formula & symmetry & system & method & result & experiment \\
\hline
BaNNb$_{3}$O$_{7}$ & Cm & - & r2SCAN shifted to the HSE06 gap & refractive index at long wavelengths 2.17; electronic permittivity 4.72; refractive index at 589 nm 2.25; birefringence at long wavelengths 0.124; birefringence at 589 nm 0.138; onset of direct absorption at 1 per μm 3.34 eV & - \\
Al$_{5}$As$_{3}$S$_{3}$ & Pna2$_{1}$ & Ge$_\text{As}$ defect & the study of a defect in DD-RSH-CAM (with r2SCAN+rVV10's lattice and size correction) & defect's donor level by DD-RSH-CAM, below the conduction-band bottom 2.49 eV; defect's acceptor level by DD-RSH-CAM, above the valence-band top 1.10 eV; defect's deepest level by DD-RSH-CAM, from the nearer band edge 1.10 eV & - \\
ZnLa2 & Cmcm & on the lattice of MgLa2 & HSE & density of states within about 0.2 eV of the Fermi level 0.983 states/eV per atom & - \\
orthorhombic BaI$_{2}$(100)/TiO$_{2}$(112) [I4$_{1}$/amd] stack & - & - & r2SCAN+rVV10 with HSE06 band edges & valence offset (film less substrate) 2.01 eV; conduction offset (film less substrate) 2.32 eV & - \\
Cu$_{4}$NO$_{4}$ & P$\bar{1}$ & - & r2SCAN+U+rVV10 & volume 11.6 Å³/atom & - \\
Be$_{2}$O$_{8}$P$_{2}$Pb & P2$_{1}$/c & - & r²SCAN & bulk modulus 76 GPa & - \\
Cs2Rb2OIBr & I4mm & - & HSE & calculated band gap 2.19 eV & - \\
Ba$_{3}$In$_{2}$O$_{6}$ & I4/mmm & -0.75% uniaxial strain along [100] & optB88-vdW & calculated smallest direct gap 1.426 eV & - \\
AuMg$_{2}$Sc & P4mm & - & r²SCAN & volume 20.5 Å³/atom & - \\
Rb4Au2BiSb & Amm2 & - & r2SCAN+rVV10 & distance to the next valence band 0.44 eV & - \\
Sc5Si2Bi2 & Cmce & - & r²SCAN & states at the Fermi level per eV per atom of its element (Sc 3d) 0.90; states at the Fermi level per eV per atom of its element (Si 3p) 0.054; states at the Fermi level per eV per atom of its element (Bi 6s) 0.005; states at the Fermi level per eV per atom of its element (Bi 6p) 0.058 & - \\
Cd$_{5}$I$_{4}$P$_{2}$ & Cm & - & r2SCAN+rVV10 & net magnetic moment 0.00 μB/atom & - \\
CuBe & P213 & temperature: 300 & self-consistent phonons (a learned potential corrected by r2SCAN, on DFT's structure as the potential relaxed it when warm) & lowest static frequency in the superlattice at 300 K by SCPH in a potential corrected to r2SCAN 67 cm⁻¹; static frequency of the softest mode that doubles the cell at 300 K by SCPH in a potential corrected to r2SCAN 94 cm⁻¹; static frequency of the lowest optical mode at Γ at 300 K by SCPH in a potential corrected to r2SCAN 137 cm⁻¹; anharmonicity σ, with zero-point motion, at 300 K by SCPH in a potential corrected to r2SCAN 0.23; volume at 300 K by SCPH in a potential corrected to r2SCAN 9.95 Å³ per atom; vibrational free energy at 300 K by SCPH in a potential corrected to r2SCAN 24.2 meV per atom & CuBe (Pm-3m): volume 9.82 Å³/atom (diffraction) \\
In$_{3}$NiSc$_{8}$ & P6$_{3}$mc & - & r²SCAN & calculated band gap 0.00 eV & - \\
BLaRh$_{2}$Ru & P4/mmm & - & r²SCAN & plasma frequency 4.36 eV; rms Fermi velocity 4.04 ×10⁵ m/s; resistivity times mean free path 11.4 ×10⁻¹⁶ Ω m²; lowest plasma frequency 4.08 eV; highest plasma frequency 4.86 eV; resistivity times mean free path along best axis 9.18 ×10⁻¹⁶ Ω m² & - \\
GeTaV & I4/mmm & - & GGA-PBEsol & formation energy -0.15 eV/atom & - \\
Co$_{5}$Ge$_{3}$ & Cmmm & +2.4% biaxial strain in the (010) plane, other dimensions held & PBEsol+DMFT & largest lasting moment of a d shell in the paramagnet 0.470 μB; largest instantaneous moment of a d shell 1.462 μB; mass enhancement of the quasiparticles 1.689 & - \\
Br$_{2}$Cl$_{5}$Pu & C2/m & - & r2SCAN+rVV10 & field gradient Vzz (Br) 106 ×10²¹ V/m²; field gradient's asymmetry (Br) 0.08; quadrupole coupling size (Br) 788 MHz; highest NQR line (Br) 394 MHz & - \\
rhombohedral La$_{2}$MnNiO$_{6}$ & R$\bar{3}$ & - & r2SCAN+U & bulk modulus 178 GPa & - \\
In$_{2}$SSc$_{2}$ & R$\bar{3}$m & - & r²SCAN & resistivity times mean free path along worst axis 24.5 ×10⁻¹⁶ Ω m² & - \\
AgF$_{6}$Pd & Cc & - & r2SCAN shifted to the HSE06 gap & calculated onset above band gap 0.02 eV; onset of direct absorption at 10 per μm 2.49 eV; direct absorption at 589 nm 0.00 per μm; efficiency of an ideal solar cell 0.5 μm thick by direct absorption 13.3 % & - \\
wurtz-stannite Cu$_{2}$HgSe$_{4}$Si & - & (110) slab, outermost layer HgSe, subsurface CuSe, from the bulk band edges & r²SCAN & surface ionization energy 4.79 eV & - \\
AsBi$_{2}$Y$_{3}$ & P$\bar{3}$m1 & - & HSE & calculated band gap 0.00 eV & - \\
AsBrGaH & Pmn2$_{1}$ & - & r2SCAN+rVV10 & volume 22.7 Å³/atom & - \\
C$_{3}$Lu$_{2}$Pd & P4/nmm & - & r²SCAN & calculated band gap 0.00 eV & - \\
Li3TaO4 & P2/c & neutral Li vacancy (site 1 of 6), 48-atom cell & HSE & calculated widest gap near the Fermi level 3.954 eV; calculated gap between filled and empty levels 1.700 eV; net spin moment of the cell 1 μB; largest spin moment on one atom 0.599 μB & undoped Li3TaO4 (alloy, Fm-3m): band gap 4.65 eV \\
AlH$_{6}$LiNa$_{2}$ & Fm$\bar{3}$m & - & SevenNet-l3i5 (machine-learned potential) & formation energy -0.21 eV/atom & - \\
Al$_{5}$Pt$_{3}$Zr$_{2}$ & Cmc2$_{1}$ & - & r²SCAN & formation energy -1.04 eV/atom & - \\
La2ScIr4Si3 & P-4m2 & - & r²SCAN & elastic constant (C11) 241 GPa; elastic constant (C12) 131 GPa; elastic constant (C13) 118 GPa; elastic constant (C33) 225 GPa; elastic constant (C44) 62.3 GPa; elastic constant (C66) 82.0 GPa & - \\
LaNSi$_{2}$Zn$_{2}$ & P4/mmm & - & HSE & calculated band gap 0.00 eV & - \\
Al$_{11}$CoY & C2/m & - & r²SCAN & unscreened plasma energy of free electrons 5.42 eV; least unscreened plasma energy over polarisations 4.32 eV; lowest plasmon 15.84 eV; plasmonic quality −ε1/ε2 at 633 nm 0.56; sunlight absorbed by an opaque piece 25 %; daylight through a 10 nm film 12 % & - \\
CrO$_{4}$Y & I4$_{1}$22 & - & r2SCAN+U & magnetisation 0.15 T & - \\